Calculated properties

According to r²SCAN, Sr3Hf2O7 (Ccce) has a total magnetic moment per atom of 0.00 μ_B/atom.

According to r²SCAN, PdTlAs (P4/nmm, no. 129) has a total magnetic moment per atom of 0.00 μ_B/atom.

At the r2SCAN+rVV10 level, TiGeSe3 (P-1) shows a total magnetic moment per atom of 0.00 μ_B/atom.

According to r²SCAN, Ti5Au2Al (I4/mmm, no. 139) has a total magnetic moment per atom of 0.00 μ_B/atom.

According to HSE06, CoC4N2H4Cl2 (Cmmm, no. 65) has a total magnetic moment per atom of 0.08 μ_B/atom.

At the r2SCAN+U level, Ca2HfVO6 (C2/m, no. 12) shows a total magnetic moment per atom of 0.00 μ_B/atom.

At the r²SCAN level, YFe4Sn6 (I-42m) shows a total magnetic moment per atom of 0.84 μ_B/atom.

According to PBEsol, SmAg2Ge2 (I4/mmm, no. 139) has a total magnetic moment per atom of 1.14 μ_B/atom.

According to r2SCANh, siderite (iron carbonate) (R-3c, no. 167) (remark: in its own antiferromagnetic order) has a total magnetic moment per atom of 0.00 μ_B/atom.

At the r²SCAN level, Zr4RuBi2 (I4/mcm) shows a total magnetic moment per atom of 0.13 μ_B/atom.

According to r²SCAN, TaMnPt2 (I4/mmm, no. 139) has a total magnetic moment per atom of 0.00 μ_B/atom.

At the HSE06+D3 level, AlSiS3 (Cmc21, no. 36) shows a total magnetic moment per atom of 0.00 μ_B/atom.

At the r²SCAN level, VCu5Al2 (P4/mmm, no. 123) shows a total magnetic moment per atom of 0.00 μ_B/atom.

At the r²SCAN level, NaNbB2O6 (Cmc21, no. 36) shows a total magnetic moment per atom of 0.00 μ_B/atom.

According to r²SCAN, BaCaB4C4 (P2/c, no. 13) has a total magnetic moment per atom of 0.00 μ_B/atom.

According to optB88-vdW, triphylite (lithium iron phosphate) (remark: in its own antiferromagnetic order) has a total magnetic moment per atom of 0.00 μ_B/atom. Experiment gives it a saturation moment per atom of 0.6286 μB (orthorhombic olivine, single crystal, in a saturating field, 5 K, pulsed-field magnetization).

At the r²SCAN level, Sr8Pd3In4N5 (Immm) shows a total magnetic moment per atom of 0.04 μ_B/atom.

At the r²SCAN level, LiCuSnO4 (C2/m, no. 12) shows a total magnetic moment per atom of 0.00 μ_B/atom.

According to r2SCAN+rVV10, Pb2HfSnO6 (R3, no. 146) has a total magnetic moment per atom of 0.00 μ_B/atom.

At the r²SCAN level, Ag3CdAl2 (P-6m2, no. 187) shows a total magnetic moment per atom of 0.00 μ_B/atom.

At the PBEsol level, Sc4TiN5 (Immm, no. 71) shows a total magnetic moment per atom of 0.00 μ_B/atom.

At the r²SCAN level, Ru2Co4Cu (R3m, no. 160) shows a total magnetic moment per atom of 1.25 μ_B/atom.

According to r²SCAN, cupromolybdite (Cu3Mo2O9) has a total magnetic moment per atom of 0.00 μ_B/atom.

At the LAK level, MgV2Se4 (Fd-3m, no. 227) shows a total magnetic moment per atom of 0.57 μ_B/atom.

At the PBEsol level, NiGa2Se4 (P-42m, no. 111) shows a total magnetic moment per atom of 0.23 μ_B/atom.

According to r²SCAN, Ti5NbC5 (C2/m, no. 12) has a total magnetic moment per atom of 0.00 μ_B/atom.

At the r2SCAN+rVV10 level, RbZnSb (P4/nmm, no. 129) shows a total magnetic moment per atom of 0.00 μ_B/atom.

According to r2SCANh, TiZnSb2 (I-42d, no. 122) has a total magnetic moment per atom of 0.00 μ_B/atom.

According to r²SCAN, LiCo3Ni4H2 (P-3m1) (remark: the magnetic order is undecided) has a total magnetic moment per atom of 0.75 μ_B/atom.